Calculated properties

Sr2Pd4PtSb3 (strontium palladium platinum antimonide) [P-4m2, #115] by r2SCAN => colour CIELAB (L*) 79, colour CIELAB (a*) -2, colour CIELAB (b*) 16, colour CIELAB (C*) 16
EuFrSiS4 [P212121, #19] by r²SCAN+rVV10 => field gradient Vzz (Fr) 15.9 ×10²¹ V/m², field gradient's asymmetry (Fr) 0.34, field gradient Vzz (Si) -0.90 ×10²¹ V/m², field gradient's asymmetry (Si) 0.52
KRb3Pd2H4 (potassium rubidium palladium hydride) [Amm2, #38], uniaxial strain ∥ [010]: -2.4% by MACE-MPA-0 (machine-learned potential) => lowest optical phonon at the zone centre (negative if imaginary) 42.05 cm⁻¹
BaCdS2O8 [C2/m, #12] by r2SCAN => electrons per atom (filled shells, O 2p) 5.0, band centre from the valence band top (filled shells, O 2p) -2.77 eV
Mg6SeS5 [C2/m, #12], fluorine atom occupying a sulfur lattice site, Wyckoff site 4h, x = 0, y = 0.17, z = 0.5, growth conditions giving the lowest defect formation energy by r²SCAN with HSE06 band edges (remark: further charges may be stable) => formation energy with Fermi level at valence band top (charge +1) -1.53 eV, formation energy with Fermi level at valence band top (charge -1) 5.49 eV
In2CuMnS4 (indium copper manganese sulfide) [I-42m, #121], thallium atom occupying an indium lattice site, site fraction 1/8 by r2SCAN => largest spin moment on one atom 4.265 μB
Ge8Se7S [P-1, #2], holes in the valence band by r²SCAN + spin-orbit coupling (remark: The undoped crystal's own electrons and holes change the coefficient by 10 μV/K or more up to 10¹⁸ per cm³ at 900 K, and the second set's often at heavier doping and lower temperature too. Those values hang on the gap, and on giving electrons and holes the same relaxation time. r2SCAN usually makes a gap too narrow. HSE06 gives these bands a gap of 1.39 eV) => Seebeck coefficient at 600 K (doping 1e+18 per cm³) 636 μV/K, Seebeck coefficient at 600 K (doping 1e+19 per cm³) 438 μV/K, Seebeck coefficient at 600 K (doping 1e+20 per cm³) 247 μV/K, Seebeck coefficient at 600 K (doping 1e+21 per cm³) 86 μV/K
intermetallic Cu2Al3 [P-3m1, #164] by LDA (remark: without LO-TO splitting) => highest zone-center phonon frequency 372 cm⁻¹
intermetallic Nb3Ga4 [Immm, #71] by HSE06 => volume 16.3 Å³ per atom
intermetallic LaPt5 [P6/mmm, #191] by r2SCAN => absorption of a small sphere in water (400 to 700 nm) 13 μm²/μm³, absorption of a small sphere in water (700 to 1350 nm) 3.9 μm²/μm³
Te3Se3 [R3, #146], (11-20)-oriented surface by r²SCAN+rVV10 => surface energy 0.28 J/m²
Na2CrCl4 (sodium chromium chloride) [P21/c, #14] by r²SCAN+U => elastic constant (C46) 2.5 GPa
PaCo3P (protactinium cobalt phosphide) [I4mm, #107] by r2SCAN => formation energy -0.55 eV per atom
TlMn2S4 (thallium manganese sulfide) [P2/m, #10] by r2SCAN => formation energy -0.76 eV per atom
NaMgNpCl6 (sodium magnesium neptunium chloride) [P-31c, #163] by HSE06 => calculated band gap 3.93 eV
CaPtF6 [R-3] by r2SCAN => strongest infrared line 561 cm-1, strongest infrared line's intensity 876 km/mol, total infrared intensity 1997 km/mol, highest polar longitudinal frequency 648 cm-1
Na2BiAsO7C [P21/m, #11] by r2SCAN => volume 15.1 Å³ per atom
TlIrS2O8 [P-3, #147] by r2SCAN => calculated least direct gap 2.85 eV, calculated band gap with spin-orbit coupling 2.74 eV
Al2O3 [Pna21], holes by r²SCAN + spin-orbit coupling (remark: The holes are so heavy that they may hop rather than move in bands, which the calculation assumes) => Seebeck coefficient at 900 K (doping 1e+18 per cm³) 870 μV/K, Seebeck coefficient at 900 K (doping 1e+19 per cm³) 672 μV/K, Seebeck coefficient at 900 K (doping 1e+20 per cm³) 474 μV/K, Seebeck coefficient at 900 K (doping 1e+21 per cm³) 274 μV/K
CoAu2(CN)8·8H2O [P-1, #2] by r²SCAN+rVV10 => volume 11.7 Å³ per atom [experiment: volume 12.53 Å³/atom (293 K, diffraction)]
AlSrB2O6 [R-3, #148], at the lattice parameters of SrInB2O6 by PBEsol (remark: doubtful) => density of states within about 0.2 eV of the Fermi level 0.611 states/eV per atom
intermetallic Y3IrCu2Al3 [P-62m, #189], (11-20)-oriented surface, top layer Al, then 2 Y by r2SCAN => work function 3.19 eV
amorphous HfSiO4 on GaN by dielectric-dependent PBE0 (remark: a learned potential made the glass) => calculated insulator gap 7.560 eV
Rh2ThB2C [I4/mmm, #139] by r2SCAN => phonon energy below which half of the resistivity at 77 K lies 11 meV
Rb4CuHg3F12 (rubidium copper mercury fluoride) [I4/mmm, #139] by HSE06 => sizes of the largest moments within atomic spheres (Cu) 0.82 μB
Sc8Ag2Sn [C2/m] by r2SCAN => net magnetic moment 0.00 μB per atom
KTlMgBr4 (potassium thallium magnesium bromide) [P21/m, #11] by r²SCAN+rVV10 => field gradient Vzz (Mg) 0.46 ×10²¹ V/m², field gradient's asymmetry (Mg) 0.50, quadrupole coupling size (Mg) 2.19 MHz, highest NQR line (Mg) 0.629 MHz
Hg2ZnO3 [Cmc21], (100) surface, 10.5 Å film by HSE06 => calculated band gap 1.45 eV
TlCuThSe3 [Cmcm] by r²SCAN+rVV10 => calculated least direct gap 2.02 eV, calculated band gap with spin-orbit coupling 1.85 eV
Fd-3m LaPt2(100) on Pnma GeS(001) by r²SCAN+rVV10 => shortest distance across 2.40 Å, interface dipole -1.08 eV
crystalline Ta electrode on a-HfSiO4, with 2 O/nm² at the interface by r²SCAN with HSE06 band edges (remark: a learned potential made the glass; doubtful) => hole barrier 4.502 eV
SrScO5As [C2/c, #15] by r2SCAN => highest polar longitudinal frequency 875 cm-1